DFT results

Within DFT (r2SCAN), Sc3Zr3MnTe2 (space group P-62m) is found to have an atomic volume of 22.3 Å3/atom.
Ga3Al3P2Sb4 (space group P3m1) was studied in GAM, where its atomic volume equals 27.4 Å3/atom.
Within DFT (r2SCAN), ScTi2N3 (space group P-3m1) is found to have an atomic volume of 10.0 Å3/atom.
Within PET-OMat-S (machine-learned potential), Y3TaO7 (space group Cmcm) (-3% biaxial strain in the (010) plane) is found to have an atomic volume of 12.9 Å3/atom. Measurements on unstrained Y3TaO7 (C2221) find a volume of 13.17 Å³/atom (diffraction).